Formula	Space group	Case	Functional	Remark	Result	lab value
hexagonal gallium phosphide	-	-	the Wannier-Mott model (on r²SCAN's masses and permittivity)	-	exciton Bohr radius (Wannier-Mott model) 43.1 Å; Wannier-Mott exciton binding energy 0.018 eV	-
Ni2GeAs	P-6m2	-	r2SCAN	-	volume per atom 13.9 Å3/atom	-
LuMn2SiC	Cmcm	double counting: fixed, kelvin: 600	PBEsol+DMFT at 600 K with a fixed double counting, paramagnetic	-	Eg (DMFT, paramagnetic) 0.0 eV; DMFT mass enhancement 2.1; DMFT electronic specific heat coefficient per formula unit 31.0 mJ/(mol K²); maximum single-axis long-lived local moment of the paramagnetic phase from DMFT 1.0 μ_B; largest DMFT instantaneous on-site magnetic moment (z component) 2.17 μ_B	-
CsAu3Se2	P-3m1	-	PET-OMAD-S (machine-learned potential)	doubtful: it relaxed to a cell whose proportions differ from the given one's by over 8%	E_form -0.39 eV atom⁻¹	-
Ba2ZnTeO6	Fm-3m	-	r2SCAN	-	bulk modulus B 133 GPa	Ba2ZnTeO6 (12-layer polytype, R-3m): bulk modulus 108 GPa (powder, synchrotron X-ray diffraction in a diamond anvil cell with neon)
Mn2FeSbO6	R-3	-	r²SCAN+U	-	largest local moment 4.11 μ_B; μ0M 0.00 T; min(E_non-FM) − EFM -52 meV per magnetic atom	saturation moment per atom 0.435 μB (ilmenite-type, Fe/Sb disordered, ceramic, 10 K, SQUID magnetometry)
PbPt2O4	Pnma	-	r2SCAN	-	volume per atom 14.8 Å3/atom	-
PbSnI4	P2/m	-	vdW-DF-cx	-	density ρ 5.66 g cm⁻³; energy above the lowest-energy combination of other phases 0 meV/atom	-
Ca3Au4	R-3	-	r2SCAN	-	E_form -0.82 eV atom⁻¹	-
CaSn2F6	P-1	-	r²SCAN+rVV10	-	E_form -3.06 eV atom⁻¹	-
LiLuGe2O6	R3	-	r2SCAN	-	density ρ 6.54 g cm⁻³; energy above the lowest-energy combination of other phases 45 meV/atom; cohesive energy per atom 5.50 eV atom⁻¹	-
MgZnO2	P-6m2	-1% biaxial strain in the (0001) plane	HSE06@PBE	-	theoretical E_gap 3.10 eV	Mg0.5Zn0.5O (alloy): band gap 4.5 eV (film)
Ag2NiCl6	C2/m	-	r²SCAN+rVV10	-	total magnetic moment per atom 0.00 μ_B/atom	-
Cs12Ag2S5	P-1	-	PBE	-	density ρ 3.22 g cm⁻³; cohesive energy per atom 2.28 eV atom⁻¹	-
Pb3Sb2Te6	P2/m	-	r²SCAN, of the electrons alone, at long wavelengths	-	double refraction 0.679; index of refraction 4.762	-
hexagonal close-packed lutetium	-	-	PBE	-	min. optical phonon freq. at Γ (imag. as negative) 71.49 cm⁻¹	-
CaFeF5	C2/c	-	r2SCAN	-	largest local moment 3.98 μ_B; μ0M 0.00 T; min(E_non-FM) − EFM -51.7 meV per magnetic atom	-
MnFe5As3	Amm2	-	PBE	-	density ρ 8.12 g cm⁻³; energy above the lowest-energy combination of other phases 68 meV/atom; cohesive energy per atom 4.24 eV atom⁻¹; total density of states (TDOS) at EF 0.98 per eV per atom	-
CrMoBr6	P42/m	-	r²SCAN+U+rVV10	-	E_form -0.90 eV atom⁻¹	-
arsenopyrite-type RuSbTe	-	-	HSE06	-	theoretical E_gap 1.09 eV	band gap 0.5 eV
CaScRh2	Fm-3m	(311) surface	PBE	-	γ_surf 1.33 J m⁻²	-
TaNbSi	P3m1	-	PBEsol	-	volume per atom 17.2 Å3/atom	-
NiTiCl6	R3	2D slab, 1L nanosheet	LDA	-	energy of cleavage 0.26 J m⁻²	-
NV⁻ in diamond with back Ge, 1.1% ¹³C	-	-	PBE (216 sites) and PyCCE	-	nuclear memories per centre 0.373; FID time T2* 1.55 µs; spin-echo decoherence time T2 0.902 ms	-